| Compound | Space group | Case | Theory | Remark | Result | measured |
|---|---|---|---|---|---|---|
| BaSrZr3O8 | Cm | - | r²SCAN | doubtful | hole mass (harmonic mean over directions) 3.365 m_e | - |
| Cd6Se5Te | No. 157 | - | PBEsol | - | hole mass (harmonic mean over directions) 0.162 m_e; shear modulus (Hill average) 14.90 GPa; Young's modulus (Hill average) 40.71 GPa; elastic constant C11 71.56 GPa; elastic constant C12 43.08 GPa | - |
| indium arsenate | No. 88 | - | PBEsol | doubtful | hole mass (harmonic mean over directions) 2.761 m_e | - |
| Ba2Sr2Se3Te | No. 139 | - | r²SCAN | - | hole mass (harmonic mean over directions) 0.461 m_e | - |
| CaHg2Zn2S5 | R3m | - | MGGAC | - | hole mass (harmonic mean over directions) 0.547 m_e | - |
| Ba3As2O8 | No. 166 | - | rSCAN | - | hole mass (harmonic mean over directions) 2.309 m_e | - |
| CaNaAuGeS4 | No. 5 | -4.5% biaxial strain in the (010) plane, other dimensions held | mBEEF | - | hole mass (harmonic mean over directions) 0.882 m_e | - |
| Mg6BeSe3Te4 | R3m | - | mBJ | - | hole mass (harmonic mean over directions) 0.663 m_e | - |
| BeZnGe2As4 | I-4 | - | r²SCAN-L | - | hole mass (harmonic mean over directions) 0.159 m_e | - |
| paraelectric thiourea (CH4N2S) | - | - | r²SCAN+D4 | - | hole mass (harmonic mean over directions) 1.271 m_e | - |
| AgPS3 | No. 71 | - | PBEsol | doubtful: it relaxed to a cell whose proportions differ from the given one's by over 8% | hole mass (harmonic mean over directions) 1.059 m_e; median energy of the optical transitions 5.433 eV | - |
| CdSc2O4 | No. 227 | at 4 GPa | HLE17 | - | hole mass (harmonic mean over directions) 1.143 m_e | - |
| LaCmBr3Cl3 | No. 174 | 1 + 1 superlattice | PBEsol | - | hole mass (harmonic mean over directions) 1.661 m_e; largest spin moment on one atom 6.729 μB | - |
| ZrTeS4 | No. 10 | freestanding sheet, 3 layers | EV93 | doubtful | hole mass (harmonic mean over directions) 0.194 m_e | - |
| C10H24Cu2N4O8 | No. 2 | at 8 GPa | LDA | not the ground state; doubtful: the gap is so narrow that the bands may be inverted | hole mass (harmonic mean over directions) 2.268 m_e | - |
| α-beryllium iodide | No. 72 | - | r²SCAN | - | hole mass (harmonic mean over directions) 2.080 m_e | - |
| C9H5N | P-1 | - | r²SCAN+D3(BJ) | doubtful | hole mass (harmonic mean over directions) 3.159 m_e | - |
| CH2ClI | No. 33 | -0.5% biaxial strain in the (001) plane | LDA | - | hole mass (harmonic mean over directions) 2.628 m_e | - |
| Rb2TiBr2Cl4 | No. 139 | - | TASK | doubtful | hole mass (harmonic mean over directions) 1.735 m_e | - |
| SrAg2Se2 | No. 164 | - | r²SCAN | - | hole mass (harmonic mean over directions) 0.303 m_e | - |
| Ti2P2O9 | No. 14 | -0.8% uniaxial strain along [010] | PBEsol | doubtful | hole mass (harmonic mean over directions) 8.186 m_e | - |
| In2Al4P3As3 | No. 156 | - | OFR2 | - | hole mass (harmonic mean over directions) 0.258 m_e | - |
| orthorhombic tridymite (silica) | No. 20 | - | TPSS | doubtful | hole mass (harmonic mean over directions) 2.147 m_e | - |
| LiInO2 | I41/amd | - | r²SCAN | - | hole mass (harmonic mean over directions) 0.964 m_e | - |
| Mg2NbIr | No. 216 | - | PBEsol | doubtful | hole mass (harmonic mean over directions) 0.242 m_e | - |
| 3R-molybdenum diselenide | - | +2% uniaxial strain along [0001], other dimensions held | vdW-DF-cx | - | hole mass (harmonic mean over directions) 1.069 m_e | MoSe2 (P63/mmc): hole mass = 0.6 m_e (monolayer, 80 K, micro-ARPES) |
| C13H10N4O5 | No. 5 | -3% biaxial strain in the (010) plane | r²SCAN+D3(BJ) | doubtful | hole mass (harmonic mean over directions) 2.675 m_e | - |
| MgIn2HfO6 | No. 148 | -1% uniaxial strain along [1-100] | r²SCAN | doubtful | hole mass (harmonic mean over directions) 1.639 m_e | - |
| Ba2Y2O5 | No. 12 | - | r²SCAN | - | hole mass (harmonic mean over directions) 1.378 m_e; median energy of the optical transitions 8.938 eV | - |
| Zn2GeTe4 | No. 121 | - | r²SCAN+SOC | - | hole mass (harmonic mean over directions) 0.276 m_e | - |
| C6H14O5 | C2 | at 4.5 GPa | LDA | - | hole mass (harmonic mean over directions) 1.972 m_e | - |
| Pb3SiO6 | No. 148 | - | r²SCAN | doubtful | hole mass (harmonic mean over directions) 0.995 m_e | - |